Computed values

compound; symmetry; case; method; remark; result; observed
Ba(OH)2·H2O; Pm, No. 6; -; hybrid DFT (HSE06); -; calculated least direct gap 6.50 eV; -
2H-LiNbS2; -; under 12 GPa; PET-OMat-S (machine-learned potential); -; "mean lattice thermal conductivity at 300 K 20.24 W/(m K); lattice thermal conductivity across the c axis at 300 K 23.79 W/(m K); lattice thermal conductivity along the c axis at 300 K 13.13 W/(m K); mean lattice thermal conductivity at 300 K with a single isotope of each element 20.74 W/(m K)"; -
MnNi2O4; Fd-3m; -; DFT (PBE); "not the ground state; doubtful: the cells may be in different spin or electronic states, so their differences needn't come from the stated change"; formation energy -1.0 eV per atom; -
InBi4F; P-3m1, No. 164; -; a learned potential, harmonic, on a structure that the potential relaxed and DFT didn't; -; "lowest optical phonon at Γ (negative if imaginary) by a learned potential 15 cm⁻¹; highest phonon at Γ without the LO shift by a learned potential 287 cm⁻¹; lowest phonon among the waves that double the cell (negative if imaginary) by a learned potential -77 cm⁻¹; most imaginary phonon (negative, or 0 if there is none) by a learned potential -92 cm⁻¹; top of the phonon spectrum by a learned potential 308 cm⁻¹"; -
2H-SnS2; -; (0001)-plane biaxial strain: -1.5%, cell clamped out of plane; PBE+D3; -; calculated smallest direct gap 1.868 eV; unstrained SnS2 (CdI2 type, P-3m1): smallest direct gap = 2.88 eV (single crystal, forbidden direct transitions, optical absorption)
B4N3P; R-3m, No. 166; nanosheet, layer count 5; DFT (LDA); doubtful; surface ionization energy 6.1 eV; -
CsCl-type MnZn; -; -; DFT (r2SCAN); -; volume 14 Å³ per atom; volume = 14.47 Å³/atom (diffraction)
SnGe2O5; P-1; -; r2SCAN, averaged at 300 K; -; mean hole mass 1.96 mₑ; -
Sr2CrOsO6; I4/m, No. 87; transition: Curie; PBE force theorem; -; Curie-Weiss temperature by the force theorem -662 K; -
BaTiO2F; P4/mmm; -; DFT (PBE); -; "density 5.68 g/cm³; energy above competing phases 169 meV/atom; cohesive energy 5.97 eV/atom; states at Fermi level 0.23 per eV per atom"; -
zinc-blende BN; -; biaxial ε_∥ = +0.5%, (111) plane; SevenNet-0 (machine-learned potential); -; volume 6 Å³ per atom; unstrained BN (F-43m): volume = 5.91 Å³/atom (diffraction)
CsAuAs2; R-3; -; DFT (r2SCAN); -; calculated band gap 0.9 eV; -
CsHgIBr2; P4/mmm, No. 123; -; DFT (r2SCAN); -; "density 5.414 g/cm³; mean distance to the nearest neighbour 3.097 Å; lattice constant a 5.682 Å; lattice constant c 5.893 Å; mean distance from the Hg site to its 6 nearest neighbours 2.876 Å"; -
ZrV2Sn; Fm-3m, No. 225; double counting: following, kelvin: 600; PBEsol+DMFT at 600 K, paramagnetic; -; "paramagnet's gap by DMFT 0.0 eV; paramagnet's largest lasting local moment along one axis by DMFT 2.3 μB; largest instantaneous local moment along one axis by DMFT 2.85 μB"; -
TlBaLaWO6; F-43m, No. 216; -; DFT (r2SCAN); -; calculated band gap 2.7 eV; -
BaGeF6; R-3m, No. 166; -; DFT (r2SCAN); -; formation energy -3.4 eV per atom; -
Gd5Ga3; I4/mcm, No. 140; -; DFT (r2SCAN); -; "largest atomic moment 7.34 μB; magnetisation 0.00 T; size of the spin polarisation at Fermi level 0.0 %; lead of parallel spins over the best other order -13 meV per magnetic atom"; -
TiIn2; I4/mmm, No. 139; -; DFT (PBE); -; formation energy 0.0 eV per atom; -
CaBe(CO3)2; I-42d, No. 122; -; DFT (r2SCAN); -; "density 2.77 g/cm³; energy above competing phases 13 meV/atom; cohesive energy 6.05 eV/atom"; -
Na2Sn2O3; C2, No. 5; -; DFT (r2SCAN); -; net magnetic moment 0.0 μB per atom; -
MoTaC2; P-3m1, No. 164; -; PET-OMat-S (machine-learned potential); -; formation energy -0.1 eV per atom; -
fergusonite LuNbO4; C2/c, No. 15; -; r2SCAN+rVV10; -; "density 7.83 g/cm³; energy above competing phases -111 meV/atom; cohesive energy 7.28 eV/atom"; -
α-MgH2; -; +1% axial strain in the [110] direction; DFT (PBEsol); -; bulk modulus 50 GPa; unstrained MgH2 (P42/mnm): bulk modulus = 43 GPa (give or take 2, at room temperature)
Co6ZrSiGe5; P6mm, No. 183; biaxial ε_∥ = -3%, (0001) plane; LAK; doubtful: the average over energy may be far from the value at the Fermi level itself, and can even change the other way; density of states within about 0.4 eV of the Fermi level 0.541 states/eV per atom; -
LiAgO; I4/mmm, No. 139; -; DFT (r2SCAN); -; formation energy -1.1 eV per atom; -
BaNi2GaGe; Pnma, No. 62; -; r2SCAN+rVV10; -; "density 6.50 g/cm³; energy above competing phases 59 meV/atom; cohesive energy 4.28 eV/atom; states at Fermi level 0.40 per eV per atom"; -
CuScSe2; P21/m, No. 11; temperature: 300; PET-MAD, anharmonic (SCPH), on a structure that the potential relaxed and DFT didn't; -; "lowest static frequency in the superlattice at 300 K by SCPH in a learned potential 37 cm⁻¹; static frequency of the softest mode that doubles the cell at 300 K by SCPH in a learned potential 38 cm⁻¹; static frequency of the lowest optical mode at Γ, if it's polar, at 300 K by SCPH in a learned potential 55 cm⁻¹; anharmonicity σ, with zero-point motion, at 300 K by SCPH in a learned potential 0.29; vibrational free energy at 300 K by SCPH in a learned potential -29.9 meV per atom; temperature from which it is stable by SCPH in a learned potential 0.0 K"; -
wurtzite ZnS; -; under 7.5 GPa; PBE+D3; -; mean electron effective mass 0.19 electron masses; ZnS (P63mc) at ambient pressure: electron mass = 0.28 m_e (experimental value quoted from Madelung's 1992 compilation)
Nb7C; I4/mmm, No. 139; -; r2SCAN+rVV10; -; net magnetic moment 0.0 μB per atom; -
Ge; -; biaxial ε_∥ = +1.5%, (001) plane; LAK; doubtful; density of states within about 0.2 eV of the Fermi level 0.003 states/eV per atom; -
antifluorite K2Se; Fm-3m; -; GW (G0W0 from PBE); -; calculated band gap 3.8 eV; -
Ra4Pa2O9; P63/m, No. 176; without spin polarization; DFT (r2SCAN); -; "density 7.85 g/cm³; cohesive energy 6.25 eV/atom"; -